Computed values

crystal & space group & theory & mean linear thermal expansivity at 300 K [×10⁻⁶ K⁻¹] & Grüneisen coefficient at a temperature of 300 K & heat capacity C$_p$ at 300 K [J/(mol K)] & S_298.15 [J/(mol K)] & expt. \\
\hline
NiTiGe half-Heusler & - & PET-OMAD-S (machine-learned potential) & 8.696 & 1.495 & 68.67 & 78.39 & - \\
rock-salt AgBr & Fm-3m & PBEsol & 27.18 & 2.406 & 52.10 & 103.32 & linear thermal expansion coefficient 34.7 10⁻⁶/K (NaCl type), Grüneisen parameter 2.28 (derived from expansion, compressibility and heat capacity), heat capacity 52.38 J/(mol K) (cubic), standard entropy 107.1 J/(mol K) (298.15 K, evaluated compilation) \\